First-principles data

r2SCAN with spin–orbit coupling gives K9Y3Si12O32F2 in P-1 a valence-band spin splitting of 0.00 meV, a spin-splitting parameter α of the valence band of 0.00 eV Å, a CB spin splitting of 0.00 meV and a CB spin-splitting coefficient α of 0.00 eV Å.

r2SCAN predicts that the Ba-Pd-In compound BaPdIn in C2/m, no. 12 has a heat of formation of -0.69 eV per atom.

r2SCAN+rVV10 gives the (10-11) facet of rubidium cerium telluride RbCeTe2 in R-3m, no. 166 a γ_surf of 0.53 J/m^2.

r2SCAN gives the Rb-Au compound Rb3Au7 in Cmmm, no. 65 an avg. Bader vol. (Rb) of 27.6 Å³ and an avg. Bader vol. (Au) of 27.5 Å³.

GW (G₀W₀@r2SCAN) gives Mg3VO4 in Cmmm a theoretical lowest direct bandgap of 3.58 eV, a quasiparticle weight at the valence band maximum of 0.74 and a Z(CBM) of 0.84.

Experiment gives YVO4 (I41/amd) an optical gap of 4.0 eV (absorption edge, approximate). PBEsol gives the yttrium vanadium oxide YVO4 in I41/amd, no. 141 a theoretical energy band gap of 2.93 eV.

r2SCAN+rVV10 gives the strontium tungsten oxide Sr3WO6 in P21/c, no. 14 a magnetization M of 0.00 Bohr magnetons per atom.

In experiments on In2Te5 (C2/c), the volume is 35.19 Å³/atom (diffraction). r2SCAN+rVV10 gives In2Te5(I) a V/N of 35.1 Å3/atom.

r2SCAN+rVV10 gives La3YTe6 in R-3 an avg. Bader vol. (La) of 24.4 Å³, an avg. Bader vol. (Y) of 16.2 Å³ and an avg. Bader vol. (Te) of 46.8 Å³.

r2SCAN gives the Ba-Ag-Ga compound BaAg3Ga2 in Cmcm, no. 63 a resistivity × MFP, worst axis of 26.1 ×10⁻¹⁶ Ω m².

HSE06 predicts that Zn6SnSiNF in F-43m, no. 216 has a V/N of 15.7 Å3/atom.

r2SCAN gives the Ca-In-Ga compound Ca3In2Ga2 in C2/m, no. 12 an electronic density of states at the Fermi level N(E_F) of 0.34 per eV per atom.

LAK predicts that BaYAu2 in P4/mmm (on the lattice of BaCaAu2) (remark: doubtful) has a near-Fermi-level density of states (DOS, window half-width ≈ 0.2 eV) of 0.780 states/eV per atom and a ⟨v_F⟩ of 4.721 10⁵ m/s.

r2SCAN predicts that ZrWMn in Imma has a heat of formation of -0.08 eV per atom.

r2SCAN+rVV10 shifted to the HSE06 gap predicts that AcNpN2I in P21/m has a theoretical absorption threshold measured from the band-gap energy of 0.03 eV, a direct absorption edge (α = 10 μm⁻¹) of 2.29 eV, a 589 nm absorption coefficient due to k-conserving transitions of 0.00 per μm and an ideal solar cell efficiency η (thickness L = 0.5 μm, direct absorption) of 16.4 %.

r2SCAN gives the silver copper fluoride Ag2Cu3F10 in C2/m, no. 12 a mass density of 5.55 g/cc.

r2SCAN gives the Ba-Sr-Ag compound Ba3Sr2Ag3 in Cmcm, no. 63 a plasma frequency of 1.93 eV, a square root of the mean-square Fermi velocity of 2.70 ×10⁵ m/s, a ρ_0λ product of 39.4 ×10⁻¹⁶ Ω m², a min. plasma freq. of 1.88 eV, a largest principal plasma frequency of 2.02 eV and a ρ_0λ along the best axis of 34.0 ×10⁻¹⁶ Ω m².

HSE06 with spin–orbit coupling gives hole carriers in ordered Mg0.25Cd0.5Zn0.25Se in I-4, no. 82 a Seebeck coefficient at 900 K and a carrier concentration of 1e+18 cm⁻³ of 691 μV K⁻¹, a Seebeck coefficient at 900 K and a carrier concentration of 1e+19 cm⁻³ of 493 μV K⁻¹, a Seebeck coefficient at 900 K and a carrier concentration of 1e+20 cm⁻³ of 300 μV K⁻¹ and a Seebeck coefficient at 900 K and a carrier concentration of 1e+21 cm⁻³ of 137 μV K⁻¹.

r2SCAN+U gives the barium zirconium molybdenum oxide Ba3Zr2MoO9 in C2/m, no. 12 a Mo quadrupolar coupling constant C_Q (absolute value) of 5.38 MHz and a Mo NQR frequency ν_NQR (highest line) of 1.61 MHz.

r2SCAN predicts that the hafnium zirconium zinc antimonide Hf3Zr3ZnSb2 in P-62m, no. 189 has a Sb 5s orbital occupancy per atom of 1.4, a barycentre of the filled part of the Sb 5s band referenced to the Fermi energy of -10.30 eV, a Sb 5p orbital occupancy per atom of 3.6 and a barycentre of the filled part of the Sb 5p band referenced to the Fermi energy of -3.65 eV.

SevenNet-l3i5 (machine-learned potential) gives Rh2CoSb in I4/mmm a V/N of 14.8 Å3/atom.

r2SCAN predicts that LaAgSb2 in P4/nmm has a ħω_ph at 50% of cumulative ρ(77 K) of 8.2 meV.

r2SCAN predicts that Au2RuO5 in Cmmm has a mass density of 8.26 g/cc, a decomposition energy (negative if stable) of 34 meV atom⁻¹ and a cohesive energy (E_coh) of 3.92 eV per atom.

HSE06 with spin–orbit coupling gives hole carriers in silver magnesium fluoride Ag6MgF8 in R-3, no. 148 (remark: The holes are so heavy that they may hop rather than move in bands, which the calculation assumes) a Seebeck coefficient at 900 K and a carrier concentration of 1e+18 cm⁻³ of 919 μV K⁻¹, a Seebeck coefficient at 900 K and a carrier concentration of 1e+19 cm⁻³ of 720 μV K⁻¹, a Seebeck coefficient at 900 K and a carrier concentration of 1e+20 cm⁻³ of 522 μV K⁻¹ and a Seebeck coefficient at 900 K and a carrier concentration of 1e+21 cm⁻³ of 323 μV K⁻¹.